DFT results

* Sc2Co3Si5 (C2/c): r2SCAN volume 13.6 Å³ per atom
* rhombohedral LaLu₂AlO₆ (R3, #146): SevenNet-0 (machine-learned potential) volume 13.3 Å³ per atom
* tetragonal NaZnP (P4/nmm, #129): r2SCAN, of the electrons alone, at long wavelengths birefringence 0.450, refractive index 2.800
* double perovskite Ba₂LuNbO₆: r2SCAN formation energy -3.41 eV per atom
* trigonal Pt₃C₂O₂ (P-31m, #162): r2SCAN+rVV10 formation energy -0.28 eV per atom
* B19 WIr (Pmma): PBEsol+SOC density of states within about 0.2 eV of the Fermi level 0.623 states/eV per atom, mean Fermi velocity 5.338 10⁵ m/s
* hexagonal SrAgPb (P6₃/mmc, #194): r2SCAN net magnetic moment 0.00 μB per atom
* rock-salt ZrC (Fm-3m): PBE density of states within about 0.2 eV of the Fermi level 0.151 states/eV per atom, mean Fermi velocity 5.639 10⁵ m/s, Drude plasma energy (mean over directions) 3.196 eV, resistivity times mean free path, ρλ (mean over directions) 30.95 10⁻¹⁶ Ω m²
* 3C-silicon carbide (F-43m, #216): PBE volume 10.5 Å³ per atom [measured: volume = 10.35 Å³/atom (diffraction)]
* RbAu(SeO4)2 (C2/m): DD-r2SCANH with spin-orbit coupling excess of the least direct gap over the band gap by DD-r2SCANH 0.00 eV
* monoclinic NaCu₃Se₂ (C2/m, #12), temperature: 300, doping: 18: scattering in proportion to the density of states in r2SCAN with spin-orbit coupling Seebeck coefficient with 10¹⁸ electrons per cm³ at 300 K, with scattering in proportion to the density of states -160 μV/K, Seebeck coefficient with 10¹⁸ holes per cm³ at 300 K, with scattering in proportion to the density of states -218 μV/K
* tetragonal ThPt₂Si₂ (P4/nmm, #129): r2SCAN density 12.56 g/cm³, energy above competing phases -110 meV/atom, cohesive energy 6.52 eV/atom, states at Fermi level 0.29 per eV per atom
* orthorhombic RaSiO₃ (Cmc2₁, #36): r2SCAN electronic permittivity 2.88, lowest optical vibration at Γ 43 cm⁻¹, highest vibration at Γ, with the longitudinal shift 1062 cm⁻¹, mean frequency of the polar vibrations 129 cm⁻¹
* K4Mn7As6 (C2): r2SCAN net magnetic moment 0.29 μB per atom
* trigonal SrMg₂As₂ (P-3m1, #164): HSEsol volume 24.5 Å³ per atom
* hexagonal ordered Hg₀.₅Zn₀.₅S (P6₃mc, #186): PBEsol elastic Debye temperature 228.1 K
* orthorhombic Ti₃NiB₂ (Amm2, #38): r2SCAN density 5.38 g/cm³, energy above competing phases 53 meV/atom, cohesive energy 5.86 eV/atom, states at Fermi level 0.66 per eV per atom
* rhombohedral W₈B₂C₇ (R-3m, #166): r2SCAN shear modulus 287 GPa, Young's modulus 691 GPa
* hexagonal YPdTl (P-62m, #189): r2SCAN formation energy -0.73 eV per atom
* trigonal Pb₃SnS₃I₂ (P3m1, #156): HSE06 calculated least direct gap 1.01 eV
* Ga4As2Se3 (Imm2): HSE06 calculated band gap 1.43 eV
* K2LiInF6 (Fm-3m): r2SCAN density 3.77 g/cm³, energy above competing phases -16 meV/atom, cohesive energy 4.13 eV/atom
* orthorhombic nickel selenite (Pnma, #62): r2SCAN calculated least direct gap 2.60 eV
* rhombohedral LiICl₆ (R-3, #148): r2SCAN net magnetic moment 0.00 μB per atom